HSE06 predicts that hexagonal InAlSiO4 (P6_3) has a calculated least direct gap of 4.60 eV, a density of 3.64 g/cm³ and an energy above competing phases of 73 meV/atom.
TASK gives zinc-blende aluminum arsenide a mean electron effective mass of 0.31 m_e. Experimentally, it has an electron mass of 0.34 m_e (300 K, density-of-states, per valley).
PBEsol predicts that half-Heusler ScNiSb (+1% biaxial strain in the (111) plane) has a lowest optical phonon at the zone centre (negative if imaginary) of 197.3 cm⁻¹, a mean lattice thermal conductivity at 300 K of 13.59 W/(m K), a lattice thermal conductivity across the c axis at 300 K of 13.33 W/(m K), a lattice thermal conductivity along the c axis at 300 K of 14.12 W/(m K) and a mean lattice thermal conductivity at 300 K with a single isotope of each element of 14.01 W/(m K). In the lab, unstrained ScNiSb (F-43m) shows a thermal conductivity of 8.1 W/(m K) (295 K, measured total).
r²SCAN gives V3B4 (Immm) a net magnetic moment of 0.00 μB/atom.
rev-vdW-DF2 predicts that SbTeI (C2/m) has a density of 5.87 g/cm³. In experiments on SbTeI (Pnma), the density is 5.96 g/cm³ (298 K, X-ray).
HSE06 gives CsCl-type silver bromide (Pm-3m) a calculated band gap of 1.31 eV. When AgBr (Fm-3m) is measured, the band gap is 2.5 eV (powder, UV-vis diffuse reflectance).
r²SCAN predicts that LiBrF4 (P42/m) has a density of 2.97 g/cm³, an energy above competing phases of 33 meV/atom and a cohesive energy of 2.73 eV/atom.
r²SCAN predicts that cubic Lu2MnO4 (Fd-3m) has a largest atomic moment of 4.14 μB, a magnetisation of 0.00 T and a lead of parallel spins over the best other order of -5 meV per magnetic atom.
PBEsol gives orthorhombic ordered Zr0.25Ti0.75H (Pmmm) a volume of 10.4 Å³/atom.
r²SCAN gives CsCl-type LiAu (Pm-3m) a volume of 14.8 Å³/atom.
PBEsol predicts that Nowotny–Juza lithium zinc phosphide (at 12 GPa) has a Poisson's ratio (Hill average) of 0.257, a longitudinal speed of sound in a polycrystal of 7.001 km/s, a transverse speed of sound in a polycrystal of 4.002 km/s and an elastic Debye temperature of 557.7 K.
r2SCAN+rVV10 with independent particles and HSE06's gap gives orthorhombic ordered GeSe0.5S0.5 (Pmn2_1) (gap: HSE06, wavelength: 589, thickness: 500) an electronic permittivity by independent particles of 11.43.
r²SCAN gives triclinic AgH3SO5 (P1) a volume of 12.2 Å³/atom.
vdW-DF-C09 gives tetragonal LiAgIn2Te4 (I-4) a formation energy of -0.35 eV/atom.
r2SCAN+rVV10 predicts that orthorhombic Ca3AsN (Pnma) has a density of 3.29 g/cm³, an energy above competing phases of -154 meV/atom and a cohesive energy of 4.23 eV/atom.
r²SCAN predicts that cubic K2CuAlF6 (Fm-3m) has a net magnetic moment of 0.00 μB/atom.
PET-OMat-S (machine-learned potential) gives Ti2NbRu3 (P4/mmm) a bulk modulus of 214 GPa.
SevenNet-0 (machine-learned potential) predicts that cubic ordered V3Ge0.5Si0.5 (Pm-3) has a formation energy of -0.40 eV/atom.
r2SCAN+rVV10 gives triclinic CsInGe2Te6 (P1) a density of 5.25 g/cm³, an energy above competing phases of -9 meV/atom and a cohesive energy of 3.07 eV/atom.
HSEsol gives Rb3BAs2 (C2/c) a formation energy of -0.38 eV/atom.
r2SCAN+rVV10 predicts that TlBiCl4 (P2/c) has a net magnetic moment of 0.00 μB/atom.
r2SCAN, from the optical spectrum gives hexagonal SrCuGe (P6_3/mmc) a plasma energy of the free electrons of 4.70 eV.
r2SCAN+rVV10 predicts that rhombohedral PrThSbSe (R3m) has a density of 8.09 g/cm³, an energy above competing phases of 18 meV/atom and a states at Fermi level of 0.48 per eV per atom.
r²SCAN gives tetragonal Sr2TiO4 (strontium orthotitanate) (P4/mmm) a volume of 13.7 Å³/atom. Experimentally, Sr2TiO4 (I4/mmm) has a volume of 13.58 Å³/atom (diffraction).
r2SCAN+rVV10 gives cubic CsMnWBr6 (F-43m) a net magnetic moment of 0.00 μB/atom.
PET-OMat-S+D3(BJ) (machine-learned potential) predicts that a two-dimensional crystal of Cd2AsI (two layers, parallel, I over a hollow) has a binding energy of the two layers of 0.267 J/m².
HSE06@PBE gives GaBP2 (P3m1) a calculated smallest direct gap of 1.860 eV.
r²SCAN predicts that orthorhombic CaAl6 (Cmmm) has a density of 2.44 g/cm³, an energy above competing phases of 65 meV/atom, a cohesive energy of 3.47 eV/atom and a states at Fermi level of 0.48 per eV per atom.
PBE predicts that orthorhombic Cs3Tl3Bi2 (Cmcm) has a volume of 52.1 Å³/atom.
PBEsol gives monoclinic CuAl5 (P2/m) a mean distance from the Cu site to its 12 nearest neighbours of 2.751 Å.
r2SCAN+D4 predicts that triclinic (As4S4)2(SBr2) (P1) has a density of 3.26 g/cm³ and an energy above competing phases of 110 meV/atom.
r2SCAN+rVV10, for the best-conducting or the mean polarisation predicts that Nb2Te3 (C2/m) has an energy of the lowest plasmon for the best-conducting or the mean polarisation of 19.85 eV.